Computed values

At the hybrid DFT (HSE06) level, Ac2HfO2N2 [I4/mmm] shows a theoretical direct gap Eg^dir of 2.17 eV, a theoretical band gap in the presence of spin-orbit coupling of 1.97 eV and a theoretical lowest direct bandgap including spin-orbit interaction of 1.97 eV.
At the HSE06+BSE level, BaSr2ZnSi2O8 [P-3m1] (-2.25% biaxial strain in the (11-20) plane) shows a n at 589 nm including e–h interaction of 1.908.
According to r2SCAN+rVV10, K2HgS2 [Pbcm] has a hull distance of 0.0 meV atom⁻¹, a cohesive energy Ec of 2.75 eV per atom, a ρ of 3.83 g/cm3 and a ΔHf (incl. SOC) of -1.014 eV per atom.
According to PET-MAD-S 1.6 (machine-learned potential), Li2MgZnAs2 [P-4m2] has an alloy formation enthalpy from the F-43m parent compounds LiMgAs and LiZnAs of 14.46 meV atom⁻¹.
At the DFT (r2SCAN) level, Fe3RhAl4 [P4/mmm] shows a formation energy of -0.4 eV per atom.
At the hybrid DFT (HSE06) level, Hg3SeS2 [C2] shows a theoretical direct gap Eg^dir of 2.12 eV.
According to hybrid DFT (HSE06), NaFe3(SO4)2(OH)6 [C2] has a theoretical energy band gap of 3.6 eV.
At the r2SCAN with HSE06 band edges level, N on O's site in MgSeO3 [Pnma] (site 4c at 0.07 0.25 0.82) shows an emission linewidth at 300 K for electron capture by the 0 charge state of 0.61 eV.
At the DFT (r2SCAN) level, BaPt2GaSn [P4/nmm] shows an atomic volume of 23 Å^3/atom.
At the DFT (r2SCAN) level, FeSb4 [C2221] shows a formation energy of 0.1 eV per atom.
At the r2SCAN with HSE06 band edges level, Li on Ca's site in NaCaSiO3(OH) [P21] (remark: further charges may be stable) shows a zero-phonon line energy E_ZPL for capture of an electron by the defect with charge 0 of 4.35 eV, an E_rel (e⁻ capture at q = 0) of 1.39 eV, an average phonon energy for electron capture in charge state 0 of 77 meV, a Huang–Rhys factor (lower bound) for electron capture in the 0 charge state of 18.1, a classical barrier for electron capture by multiphonon emission at a center of charge 0 of 1.57 eV and a PL peak position for radiative electron capture by the 0 charge state of 2.96 eV.
According to r2SCAN+rVV10, C4H10Hg2O6P2 [P21/c] has an EFG tensor eigenvalue Vzz for P of 3.53 ×10²¹ V/m² and a P quadrupolar asymmetry parameter ηQ of 0.56.
According to DFT (r2SCAN), P on Ge's site next to a vacancy of Ge in alpha-quartz GeO2 [P3121] (remark: the host may rearrange around P_Ge–v_Ge(0); P_Ge–v_Ge can rearrange into a lower defect) has an acceptor ionization energy (0/-1) of 2.32 eV.
At the r2SCAN shifted to the HSE06 gap level, LiH2PO4 [Pna21] shows a refractive index for 589 nm light polarised parallel to the a-axis of 1.49, a b-axis refractive index at 589 nm of 1.53 and a RI at 589 nm (along c) of 1.51.
At the r2SCAN+U level, CrSnVO6 [P42nm] shows a centroid of the Cr-projected phonon DOS of 304 cm-1, a centroid of the Sn-projected phonon DOS of 200 cm-1, a centroid of the V-projected phonon DOS of 294 cm-1 and a centroid of the O-projected phonon DOS of 458 cm-1.
At the DFT-PBEsol level, Ta4Cr3 [P6/mmm] (+3.6% uniaxial strain along [0001], other dimensions held) shows a D(E) averaged from about 0.2 eV below to about 0.2 eV above EF of 0.809 states/eV per atom, a strain-induced change in total energy of 22.81 meV atom⁻¹ and a tension-positive uniaxial stress of 12.91 GPa.
According to r2SCAN shifted to the HSE06 gap, Na5PaO5 [C2/m] has a n(0) of 1.72, an electronic part of the relative permittivity (εel) of 2.96, a n(589 nm) of 1.75, a long-wavelength Δn of 0.034, a birefringence value (Δn) at λ = 589 nm of 0.034 and an Abbe coefficient of 32.
According to r2SCAN with spin–orbit coupling, PbMnVCl6 [P-31c] has a V orbital magnetic moment (spin quantization axis along c) of -0.035 μ_B and a m_orb(V) for M ∥ [1 −1 0] of -0.034 μ_B.
According to DFT (r2SCAN), MgGe2O5 [Cmcm] has a static dielectric constant of 12.
At the DFT (r2SCAN) level, ordered AlP0.25As0.75 [P-4m2] shows a formation energy of -0.7 eV per atom.
At the r2SCAN+rVV10 with HSE06 band edges level, F substituting for S (FS) in PtP2S6 [C2] (site 4c at 0.24 -0.0 0.76, in the growth that favours it most) shows an E_form (EF at midgap) of 1.05 eV.
According to r2SCAN shifted to the HSE06 gap, Fr2AgIrF6 [Fm-3m] has an absorption threshold for vertical transitions at α = 10 μm⁻¹ of 5.60 eV, an α_direct at λ = 589 nm of 0.00 per μm and a η_max of an ideal 0.5 μm thick solar cell (direct transitions only) of 0.0 %.
According to r2SCAN+rVV10, Sr2PdSb2 [C2/m] has an EFG tensor eigenvalue Vzz for Pd of 12.6 ×10²¹ V/m², a Pd quadrupolar asymmetry parameter ηQ of 0.12, a magnitude of the Pd quadrupole coupling constant of 201 MHz and a frequency of the uppermost Pd NQR line of 60.0 MHz.
According to DFT (r2SCAN), Mg3Ni4As4 [Immm] has an elastic shear modulus of 42.0 GPa, a Young's modulus E of 112 GPa, a Poisson ratio of 0.34, a ρ of 6.18 g/cm3, a K of 116 GPa and a universal anisotropy of 0.88.
According to DFT (r2SCAN), TiNb2Ir5 [Pbam] has a formation energy of -0.7 eV per atom.
According to MACE-MPA-0 (machine-learned potential), Ta4Ni3 [P6/mmm] (remark: without LO-TO splitting) has a highest optical phonon frequency at Γ of 288 cm-1.
According to r2SCAN+rVV10, Pmmm KAuO2(011) on R-3 CrGeTe3(0001) has a work per unit area to separate the interface into two free surfaces of 0.34 J/m2, a minimum interfacial distance of 3.49 Å and a dipole-induced potential shift at the interface of -0.14 eV.
According to DFT (r2SCAN), Sr3GeO5 [P4/ncc] (at 600 K) has a lattice thermal conductivity κL of an individual 100 nm crystallite along the a axis of 1.4 W m⁻¹ K⁻¹, an intragranular κ_lat along the b axis (grain size 100 nm) of 1.4 W m⁻¹ K⁻¹ and a lattice contribution to the thermal conductivity along c within one grain of size 100 nm of 1.3 W m⁻¹ K⁻¹.
At the PET-OMat-S (machine-learned potential) level, HfMo5Ga2 [P-4m2] (on the lattice of HfCr5Ga2) shows a lowest optical phonon frequency at Γ (imaginary shown as negative) of 148.2 cm-1.
At the DFT (r2SCAN) level, calcite-type InBO3 [R-3c] shows a B0 of 174 GPa. Measurements on InBO3 (R-3c) find a bulk modulus of 158 GPa (synchrotron powder XRD in a diamond anvil cell at room temperature).
According to r2SCAN+rVV10, Tl2Pb3ThTe6 [C2/m] has a Th 6d orbital occupancy per atom of 2.4, a Th 5f orbital occupancy per atom of 0.6, an occupied Th 5f band center relative to the valence band maximum of -1.38 eV, a Te 5s orbital occupancy per atom of 1.7, an occupied Te 5s band center relative to the valence band maximum of -10.73 eV and a Te 5p orbital occupancy per atom of 4.4.
At the DFT (r2SCAN) level, NaMg3(HAsO4)2(AsO4) [C2/c] shows a hull distance of 0.0 meV atom⁻¹, a cohesive energy Ec of 4.51 eV per atom and a ρ of 3.72 g/cm3.